Simulation summary

We ran DFT-LDA on a sheet of IrO2 (iridium oxide) and found that its density of states within about 0.2 eV of the Fermi level is 0.816 states/eV per atom.
When NaCl-type sodium hydride is calculated with GGA-PBEsol, the volume is 14 Å³/atom. Measurements on it find a volume of 14.53 Å³/atom (diffraction).